formula & space group & case & functional & volume [Å³/atom] & expt. \\
\hline
NaCl-type SrO & - & - & r²SCAN & 17.2 & volume 17.19 Å³/atom (298 K, diffraction) \\
Ga$_{8}$Te$_{3}$Se$_{5}$ & P3m1 & under biaxial strain of +3% in the (0001) plane & r2SCAN+D3(BJ) & 27.8 & - \\